First-principles data

Formula & Symmetry & System & Method & Remark & Result & experiment \\
\hline
Ge1 La8 P5 & I$\bar{4}$ & - & DFT (r2SCAN) & - & net magnetic moment μ 0.05 μB per atom & - \\
K2Zn3Se4 & Ibam & - & DFT (r2SCAN) & - & theoretical energy gap 2.61 eV & K2Zn3Se4 (P2/c): band gap = 2.97 eV (powder, diffuse reflectance) \\
B11 TiAg & P4/nmm & at 300 K & DFT (r2SCAN) & metallic, and in good metals electrons carry most of the heat; the lattice part leaves out scattering by electrons, so may be too high & electronic contribution to the thermal conductivity at 300 K (Wiedemann–Franz law) 71 W m⁻¹ K⁻¹; lattice component of thermal conductivity (κ$_l$) 8.3 W m⁻¹ K⁻¹; monoisotopic lattice thermal conductivity 8.6 W m⁻¹ K⁻¹; lattice thermal conductivity at a crystallite size of 100 nm 7.1 W m⁻¹ K⁻¹; thermal diffusivity α (lattice only) 3.7 mm²/s; isochoric volumetric heat capacity 2.28 MJ/(m³ K); anharmonic phonon linewidth as a percentage of phonon frequency (weighted by heat capacity) 1.2 & - \\
F5 Fr2 K1 O1 Zr1 & I4mm & - & DFT (r2SCAN) & - & m$_e$* (DOS) 0.44 m_e; effective conduction band density of states (300 K) 7.2e+18 per cm³; energy separation to the next conduction band 0.12 eV; m$_h$ 3.7 m_e; DOS effective mass m*$_{DOS}$ (holes) 19 m_e; effective density of states at the valence band edge at 300 K 2e+21 per cm³ & - \\
Cs$_4$CmO$_5$ & I4 & - & DFT (r2SCAN) & - & E$_{form}$ (SOC) -1.798 eV per atom; N(E$_F$) including spin-orbit coupling 0.81 per eV per atom & - \\
Ta$_{1.5}$Zr$_{0.5}$Si & I4/mcm & configurationally random alloy & DFT (r2SCAN) & - & ΔH$_f$ -0.64 eV per atom & - \\
Zr6ON & R-3 & (0001) surface, ending in half a plane of O over 3 Zr & DFT (r2SCAN) & - & work function φ 4.09 eV & - \\
Cd2 I1 P2 Sb1 & C2/c & - & r2SCAN+rVV10 & - & ΔH$_f$ -0.28 eV per atom & - \\
Ti2RhIrAs2 & Pm & Te on As's site, site 1a at 0.37 0 0.12, in the growth that favours it most & r2SCAN with HSE06 band edges & further charges may be stable & formation energy with the Fermi level at midgap 0.56 eV & - \\
Ir5 Nb4 W1 & P4/mmm & - & DFT (r2SCAN) & - & mean net atomic charge of Nb from Bader analysis 1.20 e; mean net atomic charge of W from Bader analysis 0.97 e; mean net atomic charge of Ir from Bader analysis -1.16 e & - \\
Cu1 F6 Ga1 K1 & P2$_1$/c & - & DFT (r2SCAN) & - & mean K on-site force constant 25 N/m; mean Cu on-site force constant 223 N/m; mean Ga on-site force constant 380 N/m; mean F on-site force constant 129 N/m & - \\
Al1 N3 Y2 & Immm & under biaxial strain of +1.6% in the (010) plane & r2SCAN+D3(BJ)-ATM & - & volume 12.9 Å³ per atom & - \\
Ca2 S6 Y3 & C2/m & - & DFT (r2SCAN) & metallic, and in good metals electrons carry most of the heat & K/G 1.48; speed of sound (longitudinal) 5.85 km/s; shear-wave speed c$_s$ 3.49 km/s; average sound velocity 3.86 km/s; θ$_D$ 398 K; κ$_{ph}$,min 0.86 W m⁻¹ K⁻¹ & - \\
In2 Ni9 W1 & P4/mmm & - & DFT (r2SCAN) & - & Fermi-level density of states 0.24 per eV per atom & - \\
Pd$_2$B(101)/ScAl$_3$N$_4$(010) [wurtzite (11-20)] interface & - & - & r2SCAN+rVV10 & this method failed a lab check: work of separation & work of separation 1.85 J m⁻² & - \\
(H$_3$O)NO$_3$·2H$_2$O & P2$_1$2$_1$2$_1$ & - & r2SCAN+rVV10 & - & volume 7.9 Å³ per atom & volume = 8.54 Å³/atom (diffraction) \\
SrNi2Fe(PO4)3 & Imma & - & r2SCAN+U & - & P–O nearest-neighbor distance 1.52 Å; Fe–O nearest-neighbor distance 1.97 Å; Ni–O nearest-neighbor distance 2.05 Å; Sr–O nearest-neighbor distance 2.64 Å & - \\
BaSrPd2Ga2 & P-3m1 & - & DFT (r2SCAN) & - & volume 25.8 Å³ per atom & - \\
beta-barium orthotitanate & - & C substitutional on O (C$_{\mathrm{O}}$), 4e site (0.14, 0.68, 0.64) & r2SCAN with HSE06 band edges & further charges may be stable & zero-phonon line energy E$_{ZPL}$ for capture of an electron by the defect with charge +4 2.95 eV; ⟨ħω⟩ (e⁻ capture, initial q = +4) 89 meV; luminescence band width at 300 K for capture of an electron by the defect with charge +4 0.77 eV & - \\
C$_7$H$_7$I$_2$N & Pbcn & - & r2SCAN+rVV10 & - & 5p-projected electron count per I site in the occupied bands 4.9; normalized first moment of the occupied I 5p projected density of states about the VBM -1.62 eV & - \\
KMgF$_3$(100) on top of cubic LaAlO$_3$(110) & - & - & r2SCAN+rVV10 with HSE06 band edges & - & valence band offset of KMgF$_3$ with respect to LaAlO$_3$ -2.30 eV; conduction band offset of KMgF$_3$ with respect to LaAlO$_3$ 2.63 eV & - \\
Ca1 Cu2 & Fd$\bar{3}$m & - & DFT (r2SCAN) & - & G 17 GPa; Young's modulus of elasticity 48 GPa & - \\
CuFe$_{0.25}$Al$_{0.75}$S$_2$ & I$\bar{4}$2d & configurationally random alloy & DFT (r2SCAN) & - & mass per unit volume 3.66 g/cc; deviation from Vegard's law, (V − V$_{Vegard}$)/V$_{Vegard}$ 0.4 % & - \\
Al1 Fe7 & C2/m & - & DFT (r2SCAN) & - & net magnetic moment μ 2.19 μB per atom & - \\
SrCaPt2Zn & Imm2 & - & PET-OMat-S (machine-learned potential) & - & bulk modulus B 71 GPa & - \\
Fd-3m LaRu2(110) on Fm-3m PbS(110) & - & - & r2SCAN+rVV10 & - & shortest nearest-neighbour distance across the interface 2.32 Å & - \\
Bi$_{0.5}$La$_{0.5}$AlO$_3$/SrGeO$_3$ heterojunction on a (001) SrGeO$_3$ substrate & - & - & a dielectric-dependent hybrid with spin–orbit coupling & - & valence band offset of Bi0.5La0.5AlO3 with respect to SrGeO3 0.462 eV; theoretical E$_g$(Bi0.5La0.5AlO3) 4.193 eV; theoretical E$_g$(SrGeO$_3$) 2.571 eV & - \\
Sr2MgAl & Fm-3m & - & DFT (r2SCAN) & - & Im ε$_{inter}$ at ħω = 0.5 eV 43; Im ε$_{inter}$ at ħω = 0.75 eV 28; Im ε$_{inter}$ at ħω = 1 eV 13; Im ε$_{inter}$ at ħω = 1.25 eV 13; Im ε$_{inter}$ at ħω = 1.5 eV 17; Im ε$_{inter}$ at ħω = 2 eV 19 & - \\
Ni3IrSe8 & R-3 & (11-23) surface & DFT (r2SCAN) & - & surface energy σ 0.52 J m⁻² & - \\
Sb$_2$Se$_3$(101)/CuInS$_2$(110) interface, lattice match 2 & - & - & r2SCAN+rVV10 & - & work of separation 0.309 J m⁻²; shortest nearest-neighbour distance across the interface 2.54 Å; interface dipole barrier -0.511 eV & - \\
Bi1 Ga1 Se1 & P3m1 & - & r2SCAN+rVV10 & - & fraction of daylight transmitted by a 10-nm-thick film 51 %; width of the hyperbolic region 1.36 eV; absorptive part ε$_2$ of the interband dielectric function averaged from 800 to 2500 nm 0.10 & - \\
AgScSe2 & P-3m1 & Mg on Sc's site & hybrid DFT (HSE06) & - & E(0/-) - E$_{VBM}$ 0.01 eV; E$_{CBM}$ - E(0/-) 1.51 eV & - \\